## AgTaP₂O₆(P₂O₇) [#19]
HSE06 hybrid DFT results
calculated Eg^dir: 3.69 eV
calculated band gap with SOC: 3.53 eV
calculated Eg^dir (with SOC): 3.53 eV

## nickel chromium oxide Ni₆Cr₂O₉ [#162]
HSE06 hybrid DFT results
calculated Eg^dir: 4.62 eV
density ρ: 6.20 g/cm^3
E_compound − E_competing phases: 38 meV/atom

## CeZnPN [R-3m]
HSE06 hybrid DFT results
calculated Eg^dir: 1.23 eV
calculated band gap with SOC: 1.15 eV

## ZnGe2Se [R3m]
HSE06 hybrid DFT results
calculated Eg^dir: 1.45 eV

## CeHTe [#194]
HSE06 hybrid DFT results
calculated Eg^dir: 2.58 eV

## Ba₅In₄Te₄S₇ [#44]
BEEF-vdW results
calculated Eg^dir: 1.23 eV
observed: band gap 2.13 eV (optical absorption edge)

## Cs₂HfBr₄Cl₂ [#12]
HSE06 hybrid DFT results
calculated Eg^dir: 4.53 eV
calculated band gap with SOC: 4.46 eV
calculated Eg^dir (with SOC): 4.49 eV

## SrAl₂SiO₃N₂ [#19]
HSE06 hybrid DFT results
calculated Eg^dir: 5.29 eV
calculated band gap with SOC: 5.29 eV